DFT results

r2SCAN+rVV10 run on tetragonal Y2Rh3AuZn2(110) surface in No. 123 finished: surface energy σ = 1.32 J/m²
r2SCAN+rVV10 run on triclinic C17H12FNO in No. 2 finished: 2p-projected electron count per N site in the occupied bands = 3.8, occupied N 2p band centre relative to the VBM = -6.10 eV, 2p-projected electron count per F site in the occupied bands = 5.3, occupied F 2p band centre relative to the VBM = -6.20 eV
HSE06 run on monoclinic Mg2CdSe3 in No. 9, N_Se defect, position 4a, x/a = 0.37, y/b = 0.26, z/c = 0.63 finished: ε(2+/+) − Ev = 0.04 eV, Ec − ε(2+/+) = 2.85 eV, ε(+/−) − Ev = 0.58 eV, Ec − ε(+/−) = 2.30 eV
r²SCAN run on La2Mn2Si2C in C2/m finished: net magnetic moment μ = 0.00 μ_B/atom
r2SCAN+U and HSE06 run on triclinic Sr2Co(SeO3)3 in No. 2 finished: strongest IR peak position = 733 cm-1, maximum IR mode intensity = 975 km/mol, ΣI_IR = 6853 km/mol, highest LO frequency of the IR-active modes = 849 cm-1
r2SCAN+U run on triclinic CuMg2WO6 in No. 1 finished: 3d-projected electron count per Cu site in the occupied bands = 9.2, occupied Cu 3d band centre relative to the VBM = -3.34 eV, 5d-projected electron count per W site in the occupied bands = 3.0, occupied W 5d band centre relative to the VBM = -4.73 eV, 2p-projected electron count per O site in the occupied bands = 5.1, occupied O 2p band centre relative to the VBM = -2.77 eV
r2SCAN shifted to the HSE06 gap + SOC run on ZnBeTe2 in Pna21 finished: refractive index n (λ → ∞) = 2.66, high-frequency dielectric constant ε∞ = 7.10, real refractive index (589 nm) = 2.86, zero-frequency electronic birefringence Δn(0) = 0.039, Δn(589 nm) = 0.053, E_onset (direct absorption, α = 1/μm) = 3.18 eV
HSE06 run on hexagonal CaAu2Al in No. 194 finished: density of states within about 0.4 eV of the Fermi energy = 0.304 states/eV per atom
r2SCAN+U run on monoclinic Cs2RbNpBr6 in No. 14 finished: zz component of the Cs electric-field-gradient tensor in its principal axis system = -2.73 ×10²¹ V/m², asymmetry parameter of the electric field gradient at Cs = 0.31, magnitude of the Cs quadrupole coupling constant = 0.226 MHz, highest-frequency Cs NQR line = 0.048 MHz, zz component of the Rb electric-field-gradient tensor in its principal axis system = 0.86 ×10²¹ V/m², asymmetry parameter of the electric field gradient at Rb = 0.47
r²SCAN run on rhombohedral Ti2PdN in No. 160 finished: width of the hyperbolic frequency range = 0.00 eV, average interband contribution to Im(ε) in the 800–2500 nm range = 44
r²SCAN run on monoclinic Li5TcO5 in No. 12 finished: electron m* at 8° relative to the c axis = 1.1 m0, electron effective mass at 8° from the normal to the bc plane = 3.5 m0, me* along b = 6.2 m0
r2SCAN+rVV10 with HSE06 band edges run on monoclinic Ag2CdSiTe2Se2 in No. 5, v_Te defect finished: ε(2+/0) − Ev = 0.22 eV, Ec − ε(2+/0) = 1.11 eV, acceptor ionization energy (0/−) = 0.93 eV, Ec − ε(0/−) = 0.40 eV, ε(−/2−) − Ev = 1.14 eV, Ec − ε(−/2−) = 0.19 eV
r²SCAN run on monoclinic CsRbTcO4 in No. 11 finished: zz component of the Cs electric-field-gradient tensor in its principal axis system = -2.72 ×10²¹ V/m², asymmetry parameter of the electric field gradient at Cs = 0.90, magnitude of the Cs quadrupole coupling constant = 0.226 MHz, highest-frequency Cs NQR line = 0.044 MHz, zz component of the Rb electric-field-gradient tensor in its principal axis system = -4.50 ×10²¹ V/m², asymmetry parameter of the electric field gradient at Rb = 0.26
r2SCAN+U run on CuZnMo2O8 in P1 finished: heat of formation = -1.71 eV per atom
r2SCAN+rVV10 shifted to the HSE06 gap run on Li2MgSnBr6 in R3 finished: refractive index n (λ → ∞) = 2.04, high-frequency dielectric constant ε∞ = 4.16, real refractive index (589 nm) = 2.13, zero-frequency electronic birefringence Δn(0) = 0.014, Δn(589 nm) = 0.014, Vd = 16
r2SCAN+rVV10 run on monoclinic C2H3O7PU in No. 14 finished: RMS atomic displacement (O, a axis, 298 K) = 0.132 angstrom, RMS atomic displacement (O, b axis, 298 K) = 0.121 angstrom, r.m.s. amplitude of thermal vibration of O along the c-axis at T = 298 K = 0.134 angstrom
r2SCAN+rVV10 run on Rb3In10Sb7 in Cc, temperature: 150 finished: four-phonon (4ph) share of scattering among the phonons responsible for heat transport at 150 K from the Peierls–Boltzmann equation in r2SCAN = 11.5 %, MFP below which phonons contribute 50% of κ_lat at 150 K (r²SCAN, BTE) = 13.1 nm
r2SCAN+rVV10 run on tetragonal LiOH in No. 129 (remark: without LO-TO splitting) finished: highest optical phonon frequency at Γ = 3835 cm-1 [lab value: highest zone-centre phonon = 3678 cm⁻¹ (powder, infrared absorption)]
r²SCAN run on tetragonal SrPd2Sb2 in No. 129 finished: V/N = 23.5 Å^3/atom
r2SCAN+rVV10 run on Dy(10-10) (P63/mmc)/GaAs(100) (F-43m) junction finished: shortest nearest-neighbor distance across the interface = 2.78 angstrom
r2SCAN, quasi-harmonic to first order run on UFeAl2 in Cmcm finished: direction-averaged linear expansion coefficient αL(300 K) computed with the r2SCAN functional = 10.95 10⁻⁶/K, mean linear CTE (300–1000 K, r2SCAN) = 11.7 10⁻⁶/K, average Grüneisen parameter at room temperature (r2SCAN) = 1.46, αV BT (300 K, r²SCAN) = 3.28 MPa/K
r²SCAN run on monoclinic Gd4NiO4Se4 in No. 12 finished: 5d-projected electron count per Gd site in the occupied bands = 1.3, occupied Gd 5d band centre relative to the VBM = -3.83 eV, 4f-projected electron count per Gd site in the occupied bands = 7.1, occupied Gd 4f band centre relative to the VBM = -4.52 eV, 3d-projected electron count per Ni site in the occupied bands = 8.4, occupied Ni 3d band centre relative to the VBM = -2.39 eV
r2SCAN + SOC run on tetragonal Ru2CrSi in No. 123 finished: Cr orbital moment for magnetization along the c axis = -0.017 Bohr magnetons
r²SCAN run on monoclinic Ca2TmTaO6 in No. 14 (remark: 4f levels left out) finished: hull distance = 0.0 meV per atom, crystal density = 6.81 g/cm^3, formation energy per atom including spin-orbit coupling = -3.507 eV per atom
r²SCAN run on tetragonal AgCu2PSe4 in No. 121 finished: bulk modulus B = 64 GPa
HSE06+BSE run on hexagonal AlB2N3 in No. 186, biaxially strained by -1.5% in the (0001) plane finished: exciton binding energy (lowest direct state) = 0.407 eV, lowest dipole-allowed exciton energy = 5.942 eV, index of refraction at 589 nm (excitons included) = 2.188
r²SCAN run on rhombohedral Au2GeSb(11-20) surface in No. 166, film thickness 5.9 Å finished: average nearest-neighbour interatomic distance = 2.662 angstrom, extent of the slab's atomic coordinates along the surface normal = 4.038 angstrom, shortest nearest-neighbor distance = 2.605 angstrom
r²SCAN run on rhombohedral Rb2NaRh3F12 in No. 166 finished: hull distance = 31 meV per atom, cohesive energy per atom = 3.89 eV per atom, crystal density = 4.22 g/cm^3
MACE-MPA-0 (machine-learned potential) run on tetragonal BaAuZn2Pb in No. 107 finished: minimum optical phonon frequency ω_min at the Γ point (imaginary modes negative) = 18.93 cm-1
r²SCAN run on triclinic Sr2RhIrO8 in No. 2 finished: hull distance = 93 meV per atom, cohesive energy per atom = 4.77 eV per atom, crystal density = 5.70 g/cm^3, formation energy per atom including spin-orbit coupling = -1.540 eV per atom
r²SCAN run on trigonal GdAl2Si2 in No. 164 finished: bulk modulus B = 81 GPa
r2SCAN+U run on tetragonal K4NaNp3O12 in No. 139 finished: maximum spin moment within an atomic sphere = 0.91 Bohr magnetons, avg. spin splitting (VBM − 1 eV to VBM) = 0.025 eV, average spin splitting in the lowest 1 eV of unoccupied states = 0.014 eV, energy of the lowest competing magnetic order relative to the lowest altermagnetic order = 0.1 meV per magnetic atom